Computed values

monoclinic Sr4GeTeBr2 [P2/m] | hybrid DFT (HSE06) | computed direct gap E_g^dir 0.53 eV | computed band-gap energy (incl. SOC) 0.53 eV | computed min. direct gap (incl. SOC) 0.53 eV
monoclinic AuInS2 [P21] | hybrid DFT (HSE06) | computed direct gap E_g^dir 1.61 eV | computed band-gap energy (incl. SOC) 1.49 eV | computed min. direct gap (incl. SOC) 1.49 eV
tetragonal K2AlF5 [P4/mmm] | DFT (r2SCAN) | computed direct gap E_g^dir 7.48 eV
orthorhombic EuCdGeS4 [Ama2] | BEEF-vdW | computed direct gap E_g^dir 0.40 eV [measured: band gap = 2.5 eV]
triclinic MgAl2VO6 [P1] | hybrid DFT (HSE06) | computed direct gap E_g^dir 3.15 eV
rhombohedral NaIrF6 [R-3] | hybrid DFT (HSE06) | computed direct gap E_g^dir 1.99 eV
NaLi2Np3S6 [C2/m] | hybrid DFT (HSE06) | computed direct gap E_g^dir 1.15 eV
NaAu3Ga4S8 [C2] | r²SCANh | computed direct gap E_g^dir 1.97 eV | computed band-gap energy (incl. SOC) 1.84 eV | density 5.04 g/cm3 | E_hull (compound itself excluded from the hull) 33 meV atom⁻¹
BaSr2CaSe4 [P2/m] | hybrid DFT (HSE06) | computed direct gap E_g^dir 2.91 eV | computed band-gap energy (incl. SOC) 2.77 eV | computed min. direct gap (incl. SOC) 2.77 eV
orthorhombic Mo3OS5 [Cmc21] | hybrid DFT (HSE06) | computed direct gap E_g^dir 1.49 eV | computed band-gap energy (incl. SOC) 1.47 eV
orthorhombic Cs5Cu3I2Cl6 [Cmcm] | hybrid DFT (HSE06) | computed direct gap E_g^dir 3.82 eV | computed band-gap energy (incl. SOC) 3.77 eV | computed min. direct gap (incl. SOC) 3.77 eV [measured: optical gap = 3.74 eV (orthorhombic, 1D chain structure, single crystal, optical measurement)]
Cs3Sc2USe6 [C2/m] | hybrid DFT (HSE06) | computed direct gap E_g^dir 0.99 eV
spinel ZnGa2O4 [Fd-3m] | HSEsol | computed direct gap E_g^dir 4.72 eV | computed band-gap energy (incl. SOC) 4.50 eV | density 6.33 g/cm3 [measured: density = 6.15 g/cm³]
orthorhombic KVO3 [Pma2] | hybrid DFT (HSE06) | computed direct gap E_g^dir 4.71 eV [measured: KVO3 (Pbcm): band gap = 3.1 eV (powder, 295 K, diffuse reflectance)]
rhombohedral Ba2Mg(BO3)2 [R-3m] | hybrid DFT (HSE06) | computed direct gap E_g^dir 6.73 eV
tetragonal Cs2NaBrF6 [I4/mmm] | hybrid DFT (HSE06) | computed direct gap E_g^dir 4.77 eV | computed band-gap energy (incl. SOC) 4.60 eV
orthorhombic SrCuN [Pnma] | hybrid DFT (HSE06) | computed direct gap E_g^dir 1.14 eV
monoclinic Ga2S3 [Cc] | LAK | computed direct gap E_g^dir 2.53 eV [measured: band gap = 3.2 eV]
monoclinic Bi2Se3 [C2/m] | hybrid DFT (HSE06) | computed direct gap E_g^dir 1.37 eV | computed band-gap energy (incl. SOC) 0.80 eV | computed min. direct gap (incl. SOC) 0.81 eV [measured: Bi2Se3 (rhombohedral alpha, R-3m): band gap = 0.35 eV; Bi2Se3 (tetradymite, R-3m): band gap = 0.27 eV (298 K)]
monoclinic Cs2TiSe3 [C2/m] | hybrid DFT (HSE06) | computed direct gap E_g^dir 2.09 eV | computed band-gap energy (incl. SOC) 2.08 eV
tetragonal Cd9O2S7 [P-4m2] | hybrid DFT (HSE06) | computed direct gap E_g^dir 1.30 eV | computed band-gap energy (incl. SOC) 1.28 eV
tetragonal BaNd2CoS5 [I4/mcm] | DFT (r2SCAN) (remark: 4f levels left out) | computed direct gap E_g^dir 1.26 eV
tetragonal CsRbCa2P2 [P4mm] | hybrid DFT (HSE06) | computed direct gap E_g^dir 2.65 eV | computed band-gap energy (incl. SOC) 2.32 eV
monoclinic La3NTe3 [P21/c] | r²SCAN+rVV10 | computed direct gap E_g^dir 1.57 eV | computed band-gap energy (incl. SOC) 1.44 eV